[CHGNet 0.3.0 (machine-learned potential)] NiAs-type AuSn, -1% biaxial strain in the (0001) plane: average volume per atom = 23.9 Å³/atom [expt.: unstrained AuSn (P63/mmc): volume = 22.35 Å³/atom (diffraction)]
[PET-OMAD-S+D3(BJ) (machine-learned potential)] BaSrCa4SeTe5 [C2/m, No. 12], 2 + 2 superlattice: average volume per atom = 31.1 Å³/atom
[r²SCAN] La2GeMoO8 [I-4, No. 82]: average volume per atom = 13.7 Å³/atom
[PBEsol] MoSn3S6Se2 [C2/m]: average volume per atom = 23.4 Å³/atom
[r2SCAN+U] lithium nickel cobalt oxide Li5Ni3Co2O10 [P-1, No. 2]: average volume per atom = 8.3 Å³/atom
[r²SCAN] ordered ScIn0.5Ga0.5 [P4/mmm, No. 123]: average volume per atom = 20.4 Å³/atom
[r²SCAN] Sc3Pd4Ag [R-3m]: average volume per atom = 17.2 Å³/atom
[r²SCAN] iron aluminum silicide Fe4Al3Si [I4/mmm, No. 139]: average volume per atom = 11.7 Å³/atom
[r2SCAN+rVV10] Rb2NpCl2F4 [C2/m, No. 12]: average volume per atom = 24.8 Å³/atom
[r²SCAN] protactinium neptunium sulfide Pa2Np2S7 [Cm, No. 8]: average volume per atom = 22.1 Å³/atom
[HSE06] hcp aluminum, -1.6% uniaxial strain along [0001] (remark: doubtful: the k-mesh, or the interpolation on it, may be too coarse): average volume per atom = 16.3 Å³/atom [expt.: unstrained Al (Fm-3m): volume = 16.60 Å³/atom (diffraction)]
[r²SCAN] Pd6Zn2B [I4/m]: average volume per atom = 14.0 Å³/atom